Simulation summary

Q: What does r2SCAN+D3(BJ) give for monoclinic HfZrNb2S8 (C2/m)?
A: The near-Fermi-level density of states (DOS, window half-width ≈ 0.4 eV) is 0.352 states/eV per atom.

Q: What does r2SCAN+U give for monoclinic MgFeGe2O6 (C2/c)?
A: The me* is 0.38 m_e.

Task: estimate the r2SCAN result for orthorhombic Y2Zn5Sn (Cmcm).
Answer: EFG Vzz (Sn) -4.73 ×10²¹ V/m² and EFG asymmetry parameter η at the Sn site 0.21

Task: estimate the r2SCAN+rVV10 and r2SCAN result for triclinic AgCN4H4 (P-1).
Answer: αe 4.58, polaronic binding energy of a conduction electron 114 meV, valence-band Fröhlich constant 4.94, Eb (hole polaron) 126 meV and ⟨ħω_LO⟩ 24 meV

Q: What does r2SCAN + spin-orbit coupling give for CsRb2CrF6 (P-1)?
A: The total spin magnetisation (μ₀M_spin) is 0.18 T.

Q: What does r2SCAN+rVV10 give for W2Si3As3S4 (P-6)?
A: The average volume per atom is 21 Å³ per atom.

Q: What does r2SCAN with HSE06 band edges give for the Tb_Li defect in triclinic Li4WO5 (P-1) (Wyckoff position 2i (0.07, 0.19, 0.7)) (remark: further charges may be stable; 4f levels left out)?
A: The E(2+/+) - E_VBM is 3.53 eV and the E_CBM - E(2+/+) is 1.53 eV.

Q: What does GW (G0W0@r2SCAN) give for MgBeSi2P4 (I-4)?
A: The theoretical electronic band gap is 2.2 eV.

Q: What does r2SCAN give for Al2Ir2O7 (I-4m2) (remark: the magnetic order is undecided)?
A: The magnetic moment is 0.2 μ_B/atom.

Q: What does r2SCAN shifted to the HSE06 gap give for CuSc2InS4 (Cmcm)?
A: The refractive index in the long-wavelength limit is 3.06, the high-frequency dielectric constant is 9.33, the n(589 nm) is 3.39, the optical anisotropy Δn in the long-wavelength limit is 0.065, the birefringence value (Δn) at λ = 589 nm is 0.331 and the absorption threshold for vertical transitions at α = 1 μm⁻¹ is 1.20 eV.

Q: What does r2SCAN give for tetragonal NiIrO4 (I4_1md)?
A: The magnitude of the spin contribution to the nickel magnetic moment in the presence of SOC is 1.06 μ_B and the net μ_spin (SOC) is 1.01 μB per formula unit.

Task: estimate the a Pourbaix diagram (r2SCAN+rVV10, with tabulated energies of ions and oxides) result for trigonal Mg16GeTe18 (P3) (pH: 7).
Answer: Pourbaix decomposition energy at pH 7 and 1.23 V 4.11 eV per atom, fraction of non-O, non-H atoms dissolved or released as gas at pH 7 and 1.23 V 100 % and volume ratio of oxygen-containing solid products to the parent phase at pH 7 and 1.23 V 0.0

Q: What does r2SCAN give for monoclinic AgGa(SeO4)2 (C2/m) (for T = 300 K)?
A: The median group speed of heat-conducting phonon modes is 2.0 km s⁻¹ and the median relaxation time τ of the heat carriers is 0.86 ps.

Task: estimate the r2SCAN+rVV10 result for rhombohedral GeSb2Te4 (R3m) (uniaxial strain ε = +1.2% along [11-20]).
Answer: elastic strain energy 0.819 meV atom⁻¹ and uniaxial normal stress (compression negative) 0.709 GPa

Q: What does HSE06 give for hexagonal LaFe2Ge (P6_3/mmc) (remark: doubtful: the cell isn't fully relaxed)?
A: The near-Fermi-level density of states (DOS, window half-width ≈ 0.2 eV) is 0.289 states/eV per atom, the spin polarisation of the electronic states near the Fermi level is 33.59 %, the modulus of rigidity (Hill average) is 39.66 GPa, the isotropic Young's modulus in the Voigt–Reuss–Hill (VRH) scheme is 100.0 GPa, the elastic constant C11 is 167.8 GPa and the elastic constant C12 is 50.07 GPa.

Q: What does r2SCAN+rVV10 give for Pnma SrCO3(100) on P63/mmc WSe2(0001), fit 2?
A: The ideal work of separation (W_sep) is 0.268 J m-2, the shortest nearest-neighbour distance across the interface is 3.04 Å and the interface dipole barrier is -0.0618 eV.